First-principles data

DFT-r2SCAN predicts that Sc8Ge3Se4S (R-3m) has a plasma frequency of 3.57 eV, a root-mean-square Fermi velocity of 6.29 ×10⁵ m/s, a figure of merit ρ0λ of 24.5 ×10⁻¹⁶ Ω m², a lowest plasma frequency ωp of 3.46 eV, a highest plasma frequency ωp in any direction of 3.62 eV and a best-axis ρλ of 24.0 ×10⁻¹⁶ Ω m².

r²SCAN with spin–orbit coupling gives SrRb4F6 (R-3c) a valence-band spin splitting Δv of 0.00 meV, a k-linear spin-splitting coefficient of the valence band of 0.00 eV Å, a spin splitting of the conduction band of 0.00 meV and a linear spin-splitting coefficient of the conduction band of 0.00 eV Å.

r²SCAN+rVV10 gives C13H15N3O2 (P-1) an elastic stiffness C45 of 3.8 GPa, an elastic stiffness C46 of -2.1 GPa and an elastic stiffness C56 of -1.0 GPa.

rSCAN predicts that WNb (Cmmm) has an electronic density of states near the Fermi level (within about 0.2 eV) of 0.633 states/eV per atom and an average vF of 7.414 10⁵ m/s.

r²SCAN+U predicts that Cr3CsO8 (Pnma) has a Curie-Weiss temperature θCW of -26 K.

r²SCAN+rVV10 predicts that amorphous ZrO2-doped TiO2 (12 mol% ZrO2) (remark: a learned potential made the glass) has a Cahill-Pohl minimum thermal conductivity at 300 K of 1.2 W/(m·K), a Cahill–Pohl κ_min(T → ∞) of 1.5 W/(m·K), a longitudinal sound speed cL of 6.65 km/s and a shear wave speed of 3.53 km/s.

DFT-r2SCAN predicts that InPdCa2O6 (P21/c) (remark: metallic, and in good metals electrons carry most of the heat) has a Pugh ratio (K/G) of 2.50, a longitudinal acoustic velocity of 6.60 km/s, a transverse wave speed cT of 3.37 km/s, a mean acoustic wave velocity of 3.78 km/s, a T_Debye of 489 K and a lower limit of lattice thermal conductivity of 1.4 W/(m·K).

DFT-PBEsol predicts that an Au_Cu center in CuMg5O6 (C2/m) (1 in every 4 substituted) (remark: doubtful: a missing or small moment may come from starting with too little spin, or none) has a total spin magnetic moment of the cell of 2 Bohr magnetons.

DFT-r2SCAN gives VCo2 (Immm) (remark: doubtful) a magnetic moment per atom of 0.78 μ_B/atom.

DFT-r2SCAN gives CrIrGa2 (Fm-3m) a local magnetic moment on Cr of 3.23 Bohr magnetons and a local magnetic moment on Ga of -0.05 Bohr magnetons.

DFT-HSE06 predicts that Tb7RhBr12 (R-3) (remark: 4f levels left out) has a calculated E_gap of 0.47 eV.

DFT-HSE06 gives La4PdO7 (C2/m) (+0.5% uniaxial strain along [001]) a lattice parameter a of 13.36 angstrom, a length of lattice vector b of 4.042 angstrom, a c-axis length of 9.397 angstrom, a theoretical density of 6.951 g/cm^3, a mean nearest-neighbor separation of 2.231 angstrom and a shortest bond length from Pd to its first coordination sphere of 2.021 angstrom. As measured, La4PdO7 (C2/m) has a = 13.469, b = 4.026, c = 9.448 Å (diffraction, on the paper's own axes).

DFT-r2SCAN predicts that Mo2W5V4 (C2/m) has a width of the hyperbolic frequency range of 0.00 eV and an interband ε2 averaged over 800–2500 nm of 43.

DFT-r2SCAN predicts that SnGa3Y4 (Pmm2) has a ρλ along the worst axis of 49.7 ×10⁻¹⁶ Ω m² and a transport spin polarization of 27 %.

mTASK gives CdMg5O6 (P2/m) a calculated E_gap of 4.78 eV.

DFT-r2SCAN predicts that Al20V2Gd (Fd-3m) has a principal EFG component Vzz at the V site of -2.41 ×10²¹ V/m², an electric field gradient asymmetry η at the vanadium nucleus of 0.01, a size of the V NMR quadrupolar coupling CQ of 3.03 MHz and a highest zero-field quadrupole resonance frequency of the V nuclei of 0.650 MHz.